Calculated properties

- ordered Mg1.5Zn1.5InNS3(010) slab [Pca21, #29]: r²SCAN specific surface energy 0.5 J/m^2
- beta-mercury peroxide: r2SCAN+rVV10 bulk modulus K 65 GPa
- LaPd2Ag [R-3m, #166]: r²SCAN average interband dielectric loss factor ε″ over the 800–2500 nm band 22
- Ca3Ni4Ge4 [I-43m]: r²SCAN Fermi-level density of states 0.69 per eV per atom
- R-3m SrZrN2(10-14)/Fm-3m SrF2(110): r2SCAN+rVV10 work of separation 0.623 J/m^2, shortest interfacial contact distance 2.48 angstrom, potential step due to the interface dipole 0.487 eV
- YFe2Co2B [Cmm2, #35]: r²SCAN Drude plasma energy ħΩ_p 1.64 eV, root-mean-square Fermi velocity 1.91 ×10⁵ m/s, bulk resistivity × electron mean free path 40.2 ×10⁻¹⁶ Ω m², lowest plasma frequency ωp 1.09 eV, largest principal value of ωp 1.86 eV, product of bulk resistivity and mean free path (ρ0λ) along the optimal axis 29.0 ×10⁻¹⁶ Ω m²
- ordered Sc0.5Ga0.25Al0.25N [P4/mmm, #123]: GGA-PBEsol (remark: without LO-TO splitting) highest phonon wavenumber at q = 0 (without LO–TO splitting) 723 1/cm
- Mn2CoIn [F-43m, #216]: r2SCAN+rVV10 (remark: not the ground state) magnetic moment per atom 2.1 Bohr magnetons per atom; vs experiment: saturation moment per atom = 0.475 μB (polycrystal, 5 K, SQUID)
- hexagonal diamond silicon [P63/mmc, #194], (10-10)-plane biaxial strain: +1.5%: HSE computed bandgap energy 0.8 eV; vs experiment: unstrained Si (4-layer polytype, P63/mmc): band gap = 1.2 eV (optical transmission)
- LuHCl, O substituting for H in a sheet, substituted fraction x = 1/8: HSE12 computed largest gap near EF 3.491 eV, computed HOMO-LUMO gap 0.000 eV
- TiPtIn2 [Cmcm, #63]: r²SCAN Drude plasma energy ħΩ_p 2.66 eV, root-mean-square Fermi velocity 4.24 ×10⁵ m/s, bulk resistivity × electron mean free path 31.6 ×10⁻¹⁶ Ω m², lowest plasma frequency ωp 2.16 eV, largest principal value of ωp 3.34 eV, product of bulk resistivity and mean free path (ρ0λ) along the optimal axis 21.4 ×10⁻¹⁶ Ω m²
- Al2BP3 [P3m1, #156], under 3 GPa: r²SCAN softest optical mode frequency at q = 0 (negative if unstable) 96.24 1/cm, isotropic average of the lattice thermal conductivity tensor at 300 K 38.01 W m-1 K-1, lattice thermal conductivity κ⊥ (normal to c) at 300 K 37.67 W m-1 K-1, c-axis phonon thermal conductivity κph at T = 300 K 38.69 W m-1 K-1, average lattice thermal conductivity of the isotopically pure crystal at 300 K 38.20 W m-1 K-1
- ZnPdPt2O6 [Cmmm, #65]: r2SCAN with spin–orbit coupling (remark: The undoped crystal's own electrons and holes change the coefficient by 10 μV/K or more up to 10¹⁹ per cm³ at 900 K, and the second set's often at heavier doping and lower temperature too. Those values hang on the gap, and on giving electrons and holes the same relaxation time. r2SCAN usually makes a gap too narrow. HSE06 gives these bands a gap of 2.18 eV) intrinsic electrical conductivity divided by the relaxation time at 600 K 0.00097 ×10¹⁸ per Ω m s, intrinsic electrical conductivity divided by the relaxation time at 900 K 0.042 ×10¹⁸ per Ω m s
- filled skutterudite CeFe4P12 [Im-3, #204]: r²SCAN c33 379 GPa
- Nb3Al on amorphous Al2O3: r²SCAN (remark: a learned potential made the glass; this method failed a lab check: effective work function on HfO₂) effective work function 3.917 eV
- TiFe6Ga6 [Immm, #71]: r²SCAN Fermi-level density of states 0.42 per eV per atom